Computed values

With PBE+D3(BJ), we obtain for a sheet of Sb4SeS5 (Cm) (1 layer) a cleavage energy of 0.36 J/m².

Calculations on NbCu3 (Pm-3m) with DFT-PBEsol yield a lowest optical phonon at the zone centre (negative if imaginary) of 89.03 cm⁻¹.

Calculations on PbSiF6 (R-3m) with r²SCAN+rVV10 yield a density of 6.13 g/cm³, an energy above competing phases of -75 meV/atom and a cohesive energy of 4.86 eV/atom.

Calculations on MgZnO2 (P4/mmm) with DFT-PBEsol yield an elastic Debye temperature of 665.0 K.

Experimentally, Sc (P63/mmc) has a = 3.31 Å (hcp) and a density of 3 g/cm³ (α, 300 K). Calculations on hcp Sc (P63/mmc) with DFT-PBEsol yield a lattice constant a of 3.277 Å, a lattice constant c of 5.082 Å, a density of 3.158 g/cm³, a mean distance to the nearest neighbour of 3.168 Å, a shortest distance from Sc to its first shell of neighbours of 3.168 Å and a longest distance from Sc to its first shell of neighbours of 3.277 Å.

With SevenNet-l3i5+D3(BJ) (machine-learned potential), we obtain for a sheet of 3R-MoS2 (R3m) (2 layers) a cleavage energy of 0.55 J/m².

Experimentally, unstrained SrO (Fm-3m) has a volume of 14.99 Å³/atom (diffraction). Calculations on rock-salt SrO (Fm-3m) (+0.5% biaxial strain in the (111) plane) with rigid-ion Morse (force field) yield a volume of 17.1 Å³ per atom.

With DFT-r2SCAN, we obtain for HfVNbN3 (I4mm) a density of states within about 0.2 eV of the Fermi level of 0.519 states/eV per atom, a Drude plasma energy (mean over directions) of 6.396 eV, a Drude plasma energy (in the basal plane) of 7.810 eV, a Drude plasma energy (along c) of 0.868 eV, a resistivity times mean free path, ρλ (mean over directions) of 7.263 10⁻¹⁶ Ω m² and a resistivity times mean free path, ρλ (in the basal plane) of 4.872 10⁻¹⁶ Ω m².

With self-consistent phonons (a learned potential corrected by r²SCAN+rVV10, on DFT's structure as the potential relaxed it when warm), we obtain for Tl2Zr(BO3)2 (R-3m) (temperature: 300) a lowest static frequency in the superlattice at 300 K by SCPH in a potential corrected to r2SCAN of 35 cm⁻¹, a static frequency of the softest mode that doubles the cell at 300 K by SCPH in a potential corrected to r2SCAN of 35 cm⁻¹, a static frequency of the lowest optical mode at Γ at 300 K by SCPH in a potential corrected to r2SCAN of 55 cm⁻¹, an anharmonicity σ, with zero-point motion, at 300 K by SCPH in a potential corrected to r2SCAN of 0.26, a volume at 300 K by SCPH in a potential corrected to r2SCAN of 14.21 Å³ per atom and a vibrational free energy at 300 K by SCPH in a potential corrected to r2SCAN of 41.6 meV per atom.

Calculations on Ba2CoMnO6 (P63mc) with r²SCAN+U yield a largest atomic moment of 2.54 μB and a magnetisation of 0.00 T.

With DFT-HSE06, we obtain for HgPtS2 (P2_1/c) a magnetic moment of 0.00 μB per atom.

With r²SCAN+D4, we obtain for BrCl (Cmcm) a density of 3.27 g/cm³ and an energy above competing phases of -10 meV/atom.